First-principles data

Crystal	Space group	Case	Method	Remark	Result	observed
ordered TiI2.5Br0.5	Amm2, #38	-	PBEsol+DMFT	-	Sommerfeld coefficient 26.072 mJ/(mol K²)	-
Cu$_5$Pd$_4$Ti	P$\bar{1}$	-	r2SCAN meta-GGA	-	energy above hull (E$_{hull}$) 52 meV atom⁻¹; cohesion energy 4.31 eV/atom; total DOS at the Fermi energy 0.41 per eV per atom; γ$_{band}$ 9.7 mJ/(mol K²); ρ 9.89 g cm⁻³	-
AlCoCu	F$\bar{4}$3m	-	PBEsol+DMFT	-	Sommerfeld coefficient 7.956 mJ/(mol K²)	-
ZrCu6In6	Immm	-	r2SCAN meta-GGA	-	energy above hull (E$_{hull}$) 7 meV atom⁻¹; cohesion energy 3.47 eV/atom; total DOS at the Fermi energy 0.24 per eV per atom; γ$_{band}$ 7.4 mJ/(mol K²); ρ 8.75 g cm⁻³	-
non-crystalline Ca$_{68}$Ti$_{20}$La$_{12}$ (at.%)	-	-	r2SCAN meta-GGA	a learned potential made the glass; the alloy has partly unmixed; some cells are partly ordered	D(E$_F$) 1.2 per eV per atom; γ$_{bare}$ 3.5 ×10⁻⁴ k_B/K per atom	-
Hf$_8$Mg	I4/mmm	-	r2SCAN meta-GGA	-	energy above hull (E$_{hull}$) 72 meV atom⁻¹; cohesion energy 5.78 eV/atom; total DOS at the Fermi energy 0.74 per eV per atom; γ$_{band}$ 15.75 mJ/(mol K²); ρ 12.01 g cm⁻³; heat of formation with spin-orbit effects included 0.070 eV/atom	-
As$_4$CdGa$_4$S	R3m	-	r2SCAN, quasi-harmonic to first order, at constant pressure, with the electrons' part, if any	-	C$_p$(300 K) from r2SCAN 233 J/(mol K)	-
La5CuBi3	P63/mcm	-	r2SCAN+rVV10	-	C$_V$,m at 50 K 140.4 J/(mol K); C$_V$,m at 100 K 197.1 J/(mol K); C$_V$,m at 200 K 216.9 J/(mol K); C$_V$,m at 298 K 221.4 J/(mol K); C$_V$,m at 600 K 224.1 J/(mol K); C$_V$,m at 1000 K 224.1 J/(mol K)	-
HfN$_2$Sr	P4/nmm	-	r2SCAN, harmonic	-	upper bound over lower bound of the lowest forbidden phonon frequency range (DFT-r2SCAN, 1 if there is none) 1; zero-point energy (r2SCAN) 56.2 meV atom⁻¹; harmonic vibrational entropy at 298 K from r2SCAN 100.8 J/(mol K)	-
AlGe$_2$LaTi	I$\bar{4}$m2	-	PBEsol+DMFT	-	Sommerfeld coefficient 9.010 mJ/(mol K²)	-
AsLa$_4$Se$_2$Sn	P2/m	-	r2SCAN+rVV10	-	energy above hull (E$_{hull}$) 25 meV atom⁻¹; cohesion energy 5.44 eV/atom; total DOS at the Fermi energy 0.30 per eV per atom; γ$_{band}$ 5.76 mJ/(mol K²); ρ 6.18 g cm⁻³; heat of formation with spin-orbit effects included -1.841 eV/atom	-
Cu$_2$MgNa$_2$Se$_4$	C2/m	-	r2SCAN meta-GGA	-	energy above hull (E$_{hull}$) 54 meV atom⁻¹; cohesion energy 3.23 eV/atom; total DOS at the Fermi energy 0.48 per eV per atom; γ$_{band}$ 10.26 mJ/(mol K²); ρ 4.59 g cm⁻³	-
AlRu$_2$Y$_2$	C2/c	-	r2SCAN meta-GGA	-	energy above hull (E$_{hull}$) 6 meV atom⁻¹; cohesion energy 5.38 eV/atom; total DOS at the Fermi energy 0.66 per eV per atom; γ$_{band}$ 7.80 mJ/(mol K²); ρ 6.67 g cm⁻³	-
AlBiO$_6$Ru	P4$_2$nm	-	r2SCAN meta-GGA	-	vibrational entropy S$_{vib}$ at T = 50 K 7.2 J/(mol K); vibrational entropy S$_{vib}$ at T = 100 K 30.6 J/(mol K); vibrational entropy S$_{vib}$ at T = 200 K 91.8 J/(mol K); vibrational entropy S$_{vib}$ at T = 298 K 149.4 J/(mol K); vibrational entropy S$_{vib}$ at T = 600 K 281.7 J/(mol K); vibrational entropy S$_{vib}$ at T = 1000 K 390.6 J/(mol K)	-
Ag$_5$S	Cmmm	-	r2SCAN meta-GGA	-	energy above hull (E$_{hull}$) 77 meV atom⁻¹; cohesion energy 2.87 eV/atom; total DOS at the Fermi energy 0.20 per eV per atom; γ$_{band}$ 2.76 mJ/(mol K²); ρ 9.08 g cm⁻³	-
CaNiSn	C2/m	-	r2SCAN meta-GGA	-	energy above hull (E$_{hull}$) 14 meV atom⁻¹; cohesion energy 3.82 eV/atom; total DOS at the Fermi energy 0.55 per eV per atom; γ$_{band}$ 3.90 mJ/(mol K²); ρ 5.43 g cm⁻³; heat of formation with spin-orbit effects included -0.488 eV/atom	-
GeMn	P2$_1$3	-	PBEsol+DMFT	-	Sommerfeld coefficient 20.28 mJ/(mol K²)	Sommerfeld coefficient = 16 mJ/(mol K²)
Ru2CoNi	P-6m2	(11-20) surface, 5.2 Å film	PBEsol+DMFT	-	Sommerfeld coefficient 41.56 mJ/(mol K²)	-
Ge$_2$O$_8$SiSn	Immm	-	r2SCAN meta-GGA	-	direction-averaged CLTE at 300 K 5.844 10⁻⁶/K; macroscopic Grüneisen parameter at 300 K 1.419; C$_p$(300 K) 202.3 J/(mol K); absolute entropy at 298.15 K 161.5 J/(mol K)	-
Au$_3$Hf$_2$	I4/mmm	-	r2SCAN meta-GGA	-	energy above hull (E$_{hull}$) 63 meV atom⁻¹; cohesion energy 5.14 eV/atom; total DOS at the Fermi energy 0.66 per eV per atom; γ$_{band}$ 7.70 mJ/(mol K²); ρ 16.72 g cm⁻³; heat of formation with spin-orbit effects included -0.574 eV/atom	-
AuS$_3$Se$_4$Y$_8$	R$\bar{3}$m	-	r2SCAN meta-GGA	-	energy above hull (E$_{hull}$) 14 meV atom⁻¹; cohesion energy 5.44 eV/atom; total DOS at the Fermi energy 0.55 per eV per atom; γ$_{band}$ 20.8 mJ/(mol K²); ρ 5.89 g cm⁻³; heat of formation with spin-orbit effects included -1.994 eV/atom	-
Mg3SeS2	Immm	-	r2SCAN meta-GGA	-	vibrational entropy S$_{vib}$ at T = 50 K 8.4 J/(mol K); vibrational entropy S$_{vib}$ at T = 100 K 42.6 J/(mol K); vibrational entropy S$_{vib}$ at T = 200 K 114.6 J/(mol K); vibrational entropy S$_{vib}$ at T = 298 K 166.8 J/(mol K); vibrational entropy S$_{vib}$ at T = 600 K 266.4 J/(mol K); vibrational entropy S$_{vib}$ at T = 1000 K 342.0 J/(mol K)	-
InTa4Se8	F-43m	-	r2SCAN meta-GGA	-	energy above hull (E$_{hull}$) 22 meV atom⁻¹; cohesion energy 5.06 eV/atom; total DOS at the Fermi energy 0.57 per eV per atom; γ$_{band}$ 17.4 mJ/(mol K²); ρ 8.25 g cm⁻³; heat of formation with spin-orbit effects included -0.872 eV/atom	-
BeCN$_2$	I$\bar{4}$m2	-	r2SCAN meta-GGA	-	vibrational entropy S$_{vib}$ at T = 50 K 1.2 J/(mol K); vibrational entropy S$_{vib}$ at T = 100 K 5.6 J/(mol K); vibrational entropy S$_{vib}$ at T = 200 K 21.6 J/(mol K); vibrational entropy S$_{vib}$ at T = 298 K 39.6 J/(mol K); vibrational entropy S$_{vib}$ at T = 600 K 86.0 J/(mol K); vibrational entropy S$_{vib}$ at T = 1000 K 128.8 J/(mol K)	-
H$_2$Ta	Fm$\bar{3}$m	-	r2SCAN meta-GGA	-	energy above hull (E$_{hull}$) 45 meV atom⁻¹; cohesion energy 4.32 eV/atom; total DOS at the Fermi energy 0.34 per eV per atom; γ$_{band}$ 2.43 mJ/(mol K²); ρ 13.24 g cm⁻³; heat of formation with spin-orbit effects included -0.108 eV/atom	-
AgInRhSc	F$\bar{4}$3m	-	r2SCAN meta-GGA	-	energy above hull (E$_{hull}$) 86 meV atom⁻¹; cohesion energy 4.23 eV/atom; total DOS at the Fermi energy 0.55 per eV per atom; γ$_{band}$ 5.16 mJ/(mol K²); ρ 8.68 g cm⁻³	-
Mn$_{12}$P$_7$Ti$_2$	P$\bar{6}$	-	r2SCAN meta-GGA	-	energy above hull (E$_{hull}$) 44 meV atom⁻¹; cohesion energy 4.07 eV/atom; total DOS at the Fermi energy 0.58 per eV per atom; γ$_{band}$ 28.6 mJ/(mol K²); ρ 6.14 g cm⁻³	-
Co$_3$Y$_2$Zn	R$\bar{3}$m	-	PBEsol+DMFT	-	Sommerfeld coefficient 30.798 mJ/(mol K²)	-
CoIn$_2$Ni$_3$	Cm	-	PBEsol+DMFT	-	Sommerfeld coefficient 41.472 mJ/(mol K²)	-
AgBiCl$_6$Cs$_2$ double perovskite	Fm$\bar{3}$m	-	r2SCAN+rVV10	-	vibrational entropy S$_{vib}$ at T = 50 K 119 J/(mol K); vibrational entropy S$_{vib}$ at T = 100 K 242 J/(mol K); vibrational entropy S$_{vib}$ at T = 200 K 396 J/(mol K); vibrational entropy S$_{vib}$ at T = 298 K 491 J/(mol K); vibrational entropy S$_{vib}$ at T = 600 K 663 J/(mol K); vibrational entropy S$_{vib}$ at T = 1000 K 790 J/(mol K)	-
Au$_3$GeV$_{12}$	Pmmm	-	r2SCAN meta-GGA	-	energy above hull (E$_{hull}$) 5 meV atom⁻¹; cohesion energy 4.57 eV/atom; total DOS at the Fermi energy 0.89 per eV per atom; γ$_{band}$ 33.6 mJ/(mol K²); ρ 9.24 g cm⁻³; heat of formation with spin-orbit effects included -0.210 eV/atom	-
FInO$_3$Te	P2$_1$/c	-	r2SCAN+rVV10	-	vibrational entropy S$_{vib}$ at T = 50 K 13.2 J/(mol K); vibrational entropy S$_{vib}$ at T = 100 K 40.8 J/(mol K); vibrational entropy S$_{vib}$ at T = 200 K 94.8 J/(mol K); vibrational entropy S$_{vib}$ at T = 298 K 138.0 J/(mol K); vibrational entropy S$_{vib}$ at T = 600 K 229.8 J/(mol K); vibrational entropy S$_{vib}$ at T = 1000 K 303.0 J/(mol K)	-